DFT results

formula	symmetry	system	method	result	expt.
Nb3Ta	Pm-3n	-	r²SCAN	magnetic moment 0.00 μB/atom	-
zinc-blende boron phosphide	-	-	PBEsol, at 300 K with vibrations	PBEsol volume at 300 K including vibrational effects 11.66 A^3/atom	volume = 11.77 Å³/atom (diffraction)
CsF4Lu	P4/nmm	-	r²SCAN	high-frequency dielectric constant 2.17; lowest Γ-point optical vibrational wavenumber -36 cm^-1; highest Γ-point phonon frequency including LO–TO splitting 569 cm^-1	-
Cl2Li3Tl	P-3m1	-	r2SCAN+rVV10	mass density 4.35 g/cm³; E_compound − E_competing phases 102 meV per atom; cohesive energy Ec 3.04 eV atom⁻¹; density of states at the Fermi level 0.17 per eV per atom	-
AgBaF4	I4/mcm	-	PBE	mass density 4.82 g/cm³; E_compound − E_competing phases -12 meV per atom; cohesive energy Ec 4.04 eV atom⁻¹	-
LaAl2	I41/amd	-	r²SCAN	mass density 4.15 g/cm³; E_compound − E_competing phases 38 meV per atom; cohesive energy Ec 4.21 eV atom⁻¹; density of states at the Fermi level 0.71 per eV per atom	LaAl2 (Fd-3m): density = 4.74 g/cm³ (X-ray density)
V2W	Fd-3m	-	PBE	cell volume per atom 14.2 A^3/atom	-
laurionite-type lead iodide hydroxide	-	-	r²SCAN	mass density 6.59 g/cm³; E_compound − E_competing phases -33 meV per atom; cohesive energy Ec 3.36 eV atom⁻¹	density = 6.827 g/cm³ (iodolaurionite, single crystal, 288 K, specific gravity)
K2BaSnTe4	I-42m	-	an independent-particle absorption spectrum (r2SCAN+rVV10, shifted to HSE06's gap)	birefringence Δn at 589 nm 0.025; index of refraction n for 589 nm light 2.99; calculated absorption onset relative to the band gap 0.71 eV	-
(0001)-oriented calcium tin oxide surface	R-3	thickness t = 10.2 Å	PBEsol	specific surface energy 0.85 J m⁻²	-
half-Heusler NiSiTi	-	at a pressure of 5 GPa	PBEsol	cell length a 5.465 Å; mass density 5.480 g/cm³; average nearest-neighbour interatomic distance 2.366 Å; minimum first-shell distance around Ti 2.366 Å; maximum distance from Ti to its first-shell neighbors 2.366 Å; ΔV/V -2.715 %	-
Ga2NP	P3m1	-	PBEsol	cell length a 3.503 Å; unit-cell edge length c 5.841 Å; mass density 4.935 g/cm³; average nearest-neighbour interatomic distance 2.064 Å; separation of the closest pair of atoms 1.954 Å	-